First-principles data

[r²SCAN] CrThN3 (space group P4mm): V/N = 12.4 Å³ per atom
[r²SCAN+U] hexagonal cobaltous oxide (space group P6_3/mmc, No. 194): V/N = 9.7 Å³ per atom [experimental value: CoO (Fm-3m): volume 9.68 Å³/atom (diffraction)]
[PBEsol] vacancy-ordered double perovskite Cs2PtCl6 (space group Fm-3m): V/N = 29.4 Å³ per atom [experimental value: volume 29.35 Å³/atom (diffraction)]
[PBE] YAg2 (space group I4/mmm): V/N = 21.7 Å³ per atom